Ionization potential
- silver (Ag): 731 kJ/mol
- cadmium (Cd): 868 kJ/mol
- indium (In): 558 kJ/mol
- tin (Sn): 709 kJ/mol
- antimony (Sb): 831 kJ/mol
- tellurium (Te): 869 kJ/mol
- iodine (I): 1008 kJ/mol
- xenon (Xe): 1170 kJ/mol
- cesium (Cs): 376 kJ/mol
- barium (Ba): 503 kJ/mol